{"formula": "cobalt distannide", "sg": "No. 140", "case": "-2.25% strain applied along the [001] axis", "xc": "optB88-vdW", "density of electronic states g(E) within roughly 0.2 eV on either side of the Fermi level [states/eV per atom]": 0.554, "strain energy per atom [meV atom⁻¹]": 4.005, "uniaxial stress (tension positive) [GPa]": -3.306}
{"formula": "C12H13FO4", "sg": "No. 4", "xc": "DFT-HSE06", "calculated lowest direct bandgap [eV]": 4.54, "bandgap calculated with spin–orbit coupling (SOC) [eV]": 4.50}
{"formula": "PdSc4Ge3", "sg": "No. 25", "xc": "DFT-r2SCAN", "unscreened intraband plasma energy [eV]": 2.99, "smallest principal Drude plasma energy ħω_p [eV]": 1.93, "lowest plasmon excitation energy [eV]": 15.26, "solar absorptance of an opaque sample [%]": 47, "visible transmittance T_vis at a film thickness of 10 nm [%]": 32, "energy width ΔE of the hyperbolic window [eV]": 0.00}
{"formula": "CdSn0.9Si0.1As2", "sg": "No. 122", "case": "randomly substituted solid solution", "xc": "r2SCAN+rVV10", "mean nearest-neighbor Sn–As bond distance [Å]": 2.61, "mean nearest-neighbor Si–As bond distance [Å]": 2.38}
{"formula": "Ba2SnAs2", "sg": "P21/c", "xc": "r2SCAN+rVV10", "elastic constant C44 [GPa]": 17.9, "elastic constant C55 [GPa]": 19.9, "elastic constant C66 [GPa]": 29.8, "elastic constant C15 [GPa]": 1.2, "elastic constant C25 [GPa]": -8.6, "elastic constant C35 [GPa]": 12.8}
{"formula": "α-tin monosulfide", "case": "-0.75% strain applied along the [010] axis", "xc": "DFT-HSE06", "calculated lowest direct bandgap [eV]": 1.681, "strain energy per atom [meV atom⁻¹]": 0.208, "uniaxial stress (tension positive) [GPa]": -0.355, "experimental value": "unstrained SnS (orthorhombic puckered-layer (Pmcn), Pnma): smallest direct gap 1.28 eV (300 K, polarized reflection/transmission)"}
{"formula": "Cd3Hg2SeS4", "sg": "No. 119", "xc": "r2SCAN+rVV10", "wavenumber shift per unit pressure of the highest-lying mode [cm-1/GPa]": 5.8, "Grüneisen parameter of the highest-frequency mode": 1.23, "γ_min for phonon modes with ω ≥ 50 cm-1": -2.5, "B [GPa]": 61}
{"formula": "Ca2NiCuGa", "sg": "Imm2", "xc": "DFT-r2SCAN", "principal EFG component Vzz at the Ga site [×10²¹ V/m²]": 5.93, "ηQ(Ga)": 0.68, "Ga quadrupolar coupling constant CQ (absolute value) [MHz]": 24.5, "Ga NQR frequency ν_NQR (highest line) [MHz]": 13.2}
{"formula": "PbBaI4", "sg": "No. 12", "xc": "r2SCAN+rVV10", "layer exfoliation energy [meV/Å^2]": 9.5, "E_exfoliation [meV atom⁻¹]": 64, "exfoliation energy from a more stable stacking [meV/Å^2]": 9.9}
{"formula": "Al3YC3", "sg": "No. 166", "case": "randomly substituted solid solution", "xc": "DFT-r2SCAN", "remark": "The cell didn't keep the structure that is given, since its atoms moved up to 1.2 Å from their sites, so its values are those of a distorted form", "cell volume per atom [Å³ per atom]": 13.7}
{"formula": "Ge2TeS2", "sg": "No. 9", "xc": "r2SCAN and r2SCAN+rVV10", "static εr": 9.4}
{"formula": "Nb6VZn", "sg": "I4/mmm", "xc": "DFT-HSE06", "lowest zone-center optical phonon frequency (negative if imaginary) [cm^-1]": 82.82}